Computed values

At the revPBE0 level, triclinic Tl3Ga3SeS2Te3 [P1, triclinic] shows a calculated direct band gap of 1.632 eV.
According to r2SCAN+rVV10, a two-dimensional crystal of orthorhombic AuAsTe [Pca21, orthorhombic] (2L) has a calculated direct band gap of 0.693 eV.
At the B1WC level, rhombohedral La2ZnTiO6 (lanthanum zinc titanium oxide) [R-3, rhombohedral] shows a calculated direct band gap of 4.659 eV. In the lab, La2ZnTiO6 (P21/c) shows a band gap of 3.9 eV (powder, diffuse reflectance).
According to HSE06, trigonal Ag3AlGa2S6 (silver aluminum gallium sulfide) [P31c, trigonal] (+0.8% uniaxial deformation along [11-20]) has a calculated direct band gap of 2.267 eV.
According to MS-B86bl, triclinic S [P-1, triclinic] has a calculated direct band gap of 2.742 eV.
According to QSGW, rhombohedral In2PbZrO6 (indium lead zirconium oxide) [R3, rhombohedral] has a calculated direct band gap of 4.994 eV and a median optical transition energy E_med of 9.134 eV.
According to GLLB-SC, GeBr4 [I-42m] has a calculated direct band gap of 5.321 eV.
According to r²SCAN, cubic Ti-Ru-Al compound TiRuAl2 [F-43m, cubic] has a calculated direct band gap of 0.620 eV.
According to HSEsol, monoclinic MgZn3SeSTe2 [Pm, monoclinic] has a calculated direct band gap of 1.799 eV.
According to DD-PBE0, tetragonal Cu2InAlSe4 (copper indium aluminum selenide) [I-4, tetragonal] has a calculated direct band gap of 1.176 eV.
According to HSE06+D3, a sheet of Hf2S3Te [Pm] (2 layers) has a calculated direct band gap of 0.636 eV.
According to HSE06, W2SeS2Te [Cm] (+1% uniaxial strain along [001], other dimensions held) has a calculated direct band gap of 0.947 eV.
At the rVV10 level, the (111) facet of cubic Ba2OsH6 (barium osmium hydride) [Fm-3m, cubic] (film 18.4 angstroms in thickness) shows a calculated direct band gap of 1.449 eV.
According to PBE0-1/3, orthorhombic InGaS3 (indium gallium sulfide) [Cmc21, orthorhombic] has a calculated direct band gap of 4.203 eV. In the lab, InGaS3 (P61) shows a band gap of 2.73 eV (imaging spectroscopic ellipsometry).
At the HSE06 level, B3 BeSe (+2.4% biaxial strain in (111), no Poisson relaxation) shows a calculated direct band gap of 4.988 eV, a strain-induced change in total energy of 11.84 meV per atom and a mean in-plane stress (negative in compression) of 4.493 GPa. In experiments on unstrained BeSe (zincblende, F-43m), the smallest direct gap is 5.5 eV (direct gap at zone centre).
According to HSE06, cubic Na-Ba-Hg-Bi compound NaBaHgBi [F-43m, cubic] (under biaxial strain of +1% in the (111) plane) has a calculated direct band gap of 1.047 eV, a strain-induced change in total energy of 0.613 meV per atom and a mean in-plane stress (negative in compression) of 0.375 GPa.
At the GW (G₀W₀@PBE) level, cubic ordered Ga0.25Al0.75Sb [P-43m, cubic] shows a calculated direct band gap of 1.282 eV.
According to DD-RSH-CAM, ZnCd2C3N6 [C2/m] (+2% biaxial strain in the (010) plane) has a calculated direct band gap of 4.585 eV.
According to HLE16, monoclinic In2O3 (indium oxide) [C2/m, monoclinic] (under 2 GPa pressure) has a calculated direct band gap of 1.763 eV. When In2O3 (Ia-3) at ambient pressure is measured, the band gap is 2.95 eV (ceramic, diffuse reflectance).
At the HSE06+D3 level, rhombohedral SiCl3 [R-3, rhombohedral] (under biaxial strain of -2.4% in the (0001) plane) shows a calculated direct band gap of 6.567 eV, a harmonic average of the effective mass of holes over crystal directions of 2.641 m₀, a strain-induced change in total energy of 1.946 meV per atom and a mean in-plane stress (negative in compression) of -0.373 GPa.
According to HSE06, orthorhombic BeHg3Se2Te2 [Cmm2, orthorhombic] has a calculated direct band gap of 0.846 eV.
At the LDA level, rutile MgF2 [P42/mnm] (+3% shear strain between [001] and [110]) shows a calculated direct band gap of 7.051 eV. Experiment gives unstrained MgF2 (P42/mnm) a band gap of 12.0 eV.
According to HSE06, orthorhombic Ba2GeO4 [Ama2, orthorhombic] (in the unit cell of Sr2GeO4) has a calculated direct band gap of 5.665 eV.
At the r2SCAN0 level, zinc-blende CdS [F-43m, cubic] (+4.5% shear, axes [110] and [001]) shows a calculated direct band gap of 2.933 eV. In experiments on unstrained CdS (sphalerite, F-43m), the band gap is 2.42 eV (298 K).
At the PBE0 level, rhombohedral InGaAl2N4 (indium gallium aluminum nitride) [R3m, rhombohedral] (under biaxial strain of -1.2% in the (0001) plane) shows a calculated direct band gap of 2.852 eV.
According to HSE06+D3, Mg3SiS2F6 [P-3m1] has a calculated direct band gap of 4.934 eV.
At the PBEsol0+SOC level, tetragonal PbHg2ZnS4 (lead mercury zinc sulfide) [I-42m, tetragonal] shows a calculated direct band gap of 2.855 eV.
At the HISS level, orthorhombic AsTaO4 [Cmc21, orthorhombic] shows a calculated direct band gap of 4.992 eV.
At the HSE06 level, orthorhombic Ba4SeS2Te [Pmmm, orthorhombic] shows a calculated direct band gap of 2.639 eV.
According to LDA, AlBAs2 [R3m] (+2% biaxial strain in the (0001) plane, other dimensions held) has a calculated direct band gap of 0.568 eV.
According to HSE06, monoclinic Ta2S5 (tantalum sulfide) [C2/m, monoclinic] has a calculated direct band gap of 0.736 eV.
According to rev-vdW-DF2, trigonal InGa2TeSe2 [P3m1, trigonal] (under 0.5 GPa pressure) (remark: doubtful: the gap is so narrow that the bands may be crossed or inverted) has a calculated direct band gap of 0.085 eV.